| Compound | Symmetry | Case | experimental value | Method | Result |
|---|---|---|---|---|---|
| AuGa2 | Fm-3m | - | - | vdW-DF3-opt2 | isotropic shear modulus 16.5 GPa; isotropic Young's modulus 46.0 GPa; isotropic Poisson's ratio 0.392; elastic constant C11 85.2 GPa; elastic constant C12 63.7 GPa; elastic constant C13 63.7 GPa |
| tetragonal cadmium indium selenide (CdIn2Se4) | #121 | - | - | r2SCAN+rVV10 shifted to the HSE06 gap | calculated onset above band gap 0.05 eV; onset of direct absorption at 10 per μm 2.99 eV; direct absorption at 589 nm 4.0 per μm; efficiency of an ideal solar cell 0.5 μm thick by direct absorption 26.2 % |
| hexagonal titanium aluminum carbide 312 (Ti3AlC2) | #194 | - | shear modulus 124 GPa, Young's modulus 304 GPa (polycrystal, fine-grained), Poisson's ratio 0.2 | DFT (PBE) | isotropic shear modulus 128 GPa; isotropic Young's modulus 302 GPa; isotropic Poisson's ratio 0.182; elastic constant C11 355 GPa; elastic constant C12 76.3 GPa; elastic constant C13 68.4 GPa |
| orthorhombic Ge3 Nd1 Ni1 | #65 | - | - | DFT (r2SCAN) | resistivity times mean free path along worst axis 55.6 ×10⁻¹⁶ Ω m² |
| tetragonal Nb1 Ni15 Sn4 | #123 | - | - | DFT (r2SCAN) | unscreened plasma energy of free electrons 1.88 eV; least unscreened plasma energy over polarisations 1.36 eV; lowest plasmon 16.42 eV; plasmonic quality −ε1/ε2 at 633 nm 0.42; sunlight absorbed by an opaque piece 36 %; daylight through a 10 nm film 23 % |
| orthorhombic Cu1 O2 Rb1 | #63 | - | volume 19.50 Å³/atom (diffraction) | SevenNet-l3i5 (machine-learned potential) | volume 20.2 Å³ per atom |
| orthorhombic Sb2 Sr1 Zn2 | #38 | - | - | r2SCAN+rVV10 | resistivity times mean free path along worst axis 580 ×10⁻¹⁶ Ω m² |
| C8H6O2N2S4 | P-1 | - | - | r2SCAN+rVV10 | electron effective mass 1.10 electron masses |
| tetragonal zinc oxide (ZnO) | #87 | - | ZnO (P63mc): thermal conductivity 42 W/(m K) (in the basal plane, 295 K, time-domain thermoreflectance), thermal conductivity 54 W/(m K) (single crystal, along c, 300 K); ZnO (wurtzite, P63mc): thermal conductivity 0.54 W/(cm K) (approximate value) | DFT (r2SCAN) | lowest optical phonon at the zone centre (negative if imaginary) 71.17 cm⁻¹; mean lattice thermal conductivity at 300 K 12.29 W/(m K); lattice thermal conductivity across the c axis at 300 K 10.61 W/(m K); lattice thermal conductivity along the c axis at 300 K 15.66 W/(m K); mean lattice thermal conductivity at 300 K with a single isotope of each element 12.72 W/(m K) |
| monoclinic Ge2 Ir1 La2 | #12 | - | - | DFT (r2SCAN) | magnetic moment 0.00 μB per atom |
| rhombohedral C2 Pt4 Ti3 | #166 | - | - | DFT (r2SCAN) | volume 13.3 Å³ per atom |
| orthorhombic lanthanum ditelluride (LaTe2) | #28 | - | LaTe2 (Fe2As structure, P4/nmm): density 6.82 g/cm³ | r2SCAN+rVV10 | density 6.81 g/cm³; energy above competing phases -11 meV/atom; cohesive energy 4.72 eV/atom; states at Fermi level 0.09 per eV per atom |
| NaNiSbO4 | Imma | - | - | DFT (r2SCAN) | density 5.17 g/cm³; energy above competing phases 54 meV/atom; cohesive energy 4.36 eV/atom |
| NaF(100) grown on RbNdO2(0001) | - | - | - | r2SCAN+rVV10 | work of separation 0.142 J/m²; shortest distance across 3.07 Å; interface dipole -0.0168 eV |
| Sr2MnO2Cl2 | I4/mmm | +0.8% uniaxial strain along [001] | unstrained Sr2MnO2Cl2 (I4/mmm): a = 4.097, c = 14.994 Å (295 K, synchrotron powder XRD) | DFT (r2SCAN) | lattice constant a 4.148 Å; lattice constant c 15.26 Å; density 4.214 g/cm³; mean distance to the nearest neighbour 2.437 Å; shortest distance from Mn to its first shell of neighbours 2.074 Å; longest distance from Mn to its first shell of neighbours 2.074 Å |
| orthorhombic Be1 K2 Mg1 P2 | #72 | - | - | r2SCAN+rVV10 | hole mass (along c) 0.54 m_e; hole mass (along a) 0.60 m_e; hole mass (along b) 14 m_e |